{"compound": "AcZn3N3", "space_group": "P63/m", "method": "r2SCAN meta-GGA", "hull distance [meV/atom]": 0.0, "E_coh per atom [eV atom⁻¹]": 3.65, "density ρ [g/cc]": 7.21, "formation energy per atom including spin-orbit coupling [eV atom⁻¹]": -0.461}
{"compound": "largely disordered SrZr on amorphous ZrO2 with 4.5 O/nm² between them", "method": "r2SCAN meta-GGA", "remark": "a learned potential made the glass", "Φ_m of the separated electrode [eV]": 2.981}
{"compound": "Au4Cu", "space_group": "I4/mmm", "method": "EAM (force field)", "remark": "without LO-TO splitting", "highest optical phonon frequency at Γ [cm⁻¹]": 178}
{"compound": "C5H11CuN3O3", "space_group": "P-1, #2", "method": "r²SCAN+rVV10", "net magnetic moment μ [Bohr magnetons per atom]": 0.00}
{"compound": "(11-20) Mg2Cd2InAsSe4 surface", "space_group": "R3m, #160", "method": "r2SCAN meta-GGA", "specific surface energy [J m⁻²]": 0.47}
{"compound": "Pb4O(BO3)(PO4)", "space_group": "P21/c, #14", "system": "N_O, site 4e at 0.21 0.72 0.16", "method": "DD-RSH-CAM", "(0/3+) thermodynamic transition level above the valence band edge [eV]": 1.70, "(0/3+) thermodynamic transition level below the conduction band edge [eV]": 3.10, "(1-/0) thermodynamic transition level above the valence band edge [eV]": 1.86, "(1-/0) thermodynamic transition level below the conduction band edge [eV]": 2.95}
{"compound": "(40-1) As2Se2S surface", "space_group": "C2/m, #12", "method": "r²SCAN+rVV10", "specific surface energy [J m⁻²]": 0.28}
{"compound": "PrV2O6(IO3)", "space_group": "Pbcm, #57", "method": "r2SCAN meta-GGA", "rms displacement of Pr along the a axis at 298 K [Å]": 0.078, "u_rms(Pr) along b at 298 K [Å]": 0.078, "298 K rms displacement ⟨u_c²⟩^(1/2) of praseodymium atoms [Å]": 0.073, "rms displacement of V along the a axis at 298 K [Å]": 0.073, "u_rms(V) along b at 298 K [Å]": 0.077, "298 K rms displacement ⟨u_c²⟩^(1/2) of vanadium atoms [Å]": 0.071}
{"compound": "Pt3GeSe5", "space_group": "Pnma, #62", "method": "r²SCAN+rVV10", "calculated energy gap [eV]": 0.17}
{"compound": "PbGe3Te4", "space_group": "R3m, #160", "method": "Boltzmann equation in r²SCAN+rVV10", "relative coherence contribution to the lattice thermal conductivity at 300 K (BTE, r2SCAN) [%]": 9.51, "lattice thermal conductivity anisotropy κ_max/κ_min at 300 K (dispersion-corrected r2SCAN)": 1.14, "κ_lat along the lowest-conductivity axis (T = 300 K, r2SCAN+rVV10) [W/(m·K)]": 1.40, "average frequency-normalised phonon broadening at 300 K from r2SCAN including dispersion interactions [%]": 2.7, "average lattice thermal conductivity at 300 K from the Boltzmann transport equation with r2SCAN [W/(m·K)]": 1.53}
{"compound": "MgAg5", "space_group": "R32", "method": "r2SCAN meta-GGA", "interband imaginary permittivity ε″ at 3 eV": 1.6, "interband imaginary permittivity ε″ at 5 eV": 3.7}
{"compound": "collinsite (Ca2Mg(PO4)2·2H2O)", "system": "F_O, site 2i at 0.07 0.95 0.28", "method": "r²SCAN with HSE06 band edges", "(1-/1+) thermodynamic transition level above the valence band edge [eV]": 4.39, "(1-/1+) thermodynamic transition level below the conduction band edge [eV]": 3.09}
{"compound": "La2CuZnAs2O2", "space_group": "P-4m2, #115", "method": "r2SCAN meta-GGA", "interband imaginary permittivity ε″ at 3 eV": 4.1, "interband imaginary permittivity ε″ at 5 eV": 7.1}
{"compound": "Sr12BiTa7O32", "space_group": "P1, #1", "method": "HSE06 hybrid DFT", "calculated band gap with SOC [eV]": 3.66, "density ρ [g/cc]": 6.27, "formation energy ΔE_cp relative to the most competing phases [meV/atom]": 51}
{"compound": "Zr3NiRh2Ga3", "space_group": "P-62m, #189", "method": "r2SCAN meta-GGA", "lightness in the CIE L*a*b* color space": 79, "CIELAB a* (+ red, − green)": -2, "b* coordinate in CIELAB colour space": 1, "chroma (C*_ab)": 2}
{"compound": "NaBaIrH6", "space_group": "F-43m, #216", "system": "negative charge carriers (e⁻)", "method": "r²SCAN+SOC", "S (900 K, doping 1e+18 cm⁻³) [μV/K]": -681, "S (900 K, doping 1e+19 cm⁻³) [μV/K]": -483, "S (900 K, doping 1e+20 cm⁻³) [μV/K]": -288, "S (900 K, doping 1e+21 cm⁻³) [μV/K]": -116}
{"compound": "Li2CuP", "space_group": "P63/mmc, #194", "method": "optB86b-vdW", "net magnetic moment μ [Bohr magnetons per atom]": 0.00}
{"compound": "K2Te", "space_group": "P42/mnm, #136", "method": "r2SCAN meta-GGA", "calculated energy gap [eV]": 1.94}
{"compound": "CaIrGe3", "space_group": "I4mm, #107", "method": "r2SCAN meta-GGA", "orbital-resolved DOS at E_F for Ca 3d (eV⁻¹ per Ca atom)": 0.19, "orbital-resolved DOS at E_F for Ir 5d (eV⁻¹ per Ir atom)": 0.36, "orbital-resolved DOS at E_F for Ge 4s (eV⁻¹ per Ge atom)": 0.047, "orbital-resolved DOS at E_F for Ge 4p (eV⁻¹ per Ge atom)": 0.26}
{"compound": "As2TeSe2", "space_group": "C2/m", "system": "holes", "method": "r²SCAN+SOC", "remark": "The undoped crystal's own electrons and holes change the coefficient by 10 μV/K or more up to 10¹⁸ per cm³ at 600 K and up to 10¹⁹ at 900 K, and the second set's often at heavier doping and lower temperature too. Those values, of which some even have their sign reversed, hang on the gap, and on giving electrons and holes the same relaxation time. r2SCAN usually makes a gap too narrow. HSE06 gives these bands a gap of 0.91 eV", "S (600 K, doping 1e+18 cm⁻³) [μV/K]": 596, "S (600 K, doping 1e+19 cm⁻³) [μV/K]": 454, "S (600 K, doping 1e+20 cm⁻³) [μV/K]": 269, "S (600 K, doping 1e+21 cm⁻³) [μV/K]": 119}
{"compound": "Ag5Se2Cl", "space_group": "C2/m", "system": "+2.4% biaxial strain in the (001) plane", "method": "r²SCAN0", "calculated minimum direct energy gap [eV]": 3.094}
{"compound": "Y5In2Sn", "space_group": "I4/mcm", "method": "r2SCAN meta-GGA", "density ρ [g/cc]": 5.70}
{"compound": "Mo2Ru3Co3", "space_group": "Amm2, #38", "method": "DFT (PBEsol)", "volume [Å^3/atom]": 12.5}
{"compound": "Sc2Mg2O", "space_group": "Fd-3m, #227", "method": "r²SCAN+rVV10", "elastic shear modulus [GPa]": 35, "Young's modulus of elasticity [GPa]": 90}
{"compound": "Li2SiS3", "space_group": "Cmc21, #36", "method": "HSE06 hybrid DFT", "remark": "doubtful: it includes the strain energy of another functional's geometry", "formation energy [eV atom⁻¹]": -1.15}
{"compound": "Ba2SeS", "space_group": "R3m, #160", "method": "r²SCAN+rVV10", "principal EFG component V_zz at the Se site [×10²¹ V/m²]": 0.86, "asymmetry parameter η of the Se EFG tensor": 0.00, "principal EFG component V_zz at the S site [×10²¹ V/m²]": -0.62, "asymmetry parameter η of the S EFG tensor": 0.00, "absolute value of the nuclear quadrupole coupling constant of sulfur [MHz]": 1.03, "highest S NQR frequency [MHz]": 0.517}
{"compound": "4H-Cu", "method": "DFT (PBEsol)", "aggregate shear-wave velocity V_S [km/s]": 2.478, "elastic Debye temperature θ_D [K]": 368.9, "expt.": "Cu (Fm-3m): transverse speed of sound 2260 m/s (mean value); Cu (fcc, Fm-3m): Debye temperature 344 K"}
{"compound": "Hf2ZrS6", "space_group": "C2/m, #12", "method": "r²SCAN+rVV10", "bulk elastic modulus [GPa]": 37}
{"compound": "Cu5Al", "space_group": "F-43m", "method": "r2SCAN meta-GGA", "formation energy [eV atom⁻¹]": 0.02}
{"compound": "NiSi", "space_group": "Pmmn, #59", "system": "+1.8% shear strain between [010] and [100]", "method": "DFT-LDA", "calculated energy gap [eV]": 0.00, "expt.": "unstrained NiSi (Pnma): band gap 0 eV (a metal, no gap)"}
{"compound": "CsLiI2", "space_group": "P4/nmm", "method": "PET-MAD-S 1.6 (machine-learned potential)", "lowest zone-centre optic mode frequency (negative when imaginary) [cm⁻¹]": 23.20}
{"compound": "Mg2CdZnS4", "space_group": "I-42m, #121", "system": "temperature: 300", "method": "Boltzmann equation in PET-MAD, on a structure that the potential relaxed and DFT didn't", "coherence (tunnelling) conductivity normalised to total κ_L at 300 K (BTE, MLIP force constants) [%]": 1.00, "τ_4ph⁻¹/τ_tot⁻¹ for heat-carrying phonons at T = 300 K (machine-learned potential, Boltzmann equation) [%]": 9.0, "thermal-conductivity-weighted median phonon mean free path at 300 K from the BTE with a machine-learning interatomic potential [nm]": 136.8, "κ_lat (a axis, 300 K, MLIP-BTE) [W/(m·K)]": 11.56, "bb component of the lattice thermal conductivity tensor at 300 K (BTE with MLIP force constants) [W/(m·K)]": 11.56, "κ_ph ∥ c (300 K, BTE, ML potential) [W/(m·K)]": 8.29}